Simulation summary

At the PBE level, tetragonal RuCoSi$_{2}$ (P4/mmm) shows an elastic Debye temperature θ$_{D}$ of 468.2 K.
According to PBEsol, hexagonal NbB$_{2}$ has an elastic Debye temperature θ$_{D}$ of 880.7 K. Experiment gives it a Debye temperature of 701 K.
According to PBEsol+D3(BJ), rock-salt MgO has an elastic Debye temperature θ$_{D}$ of 981.5 K. In the lab, it shows a Debye temperature of 942 K (from elastic constants, from Voigt-Reuss-Hill speeds of measured elastic constants).
According to LDA, trigonal GaBP$_{2}$ (P3m1) has an elastic Debye temperature θ$_{D}$ of 624.8 K.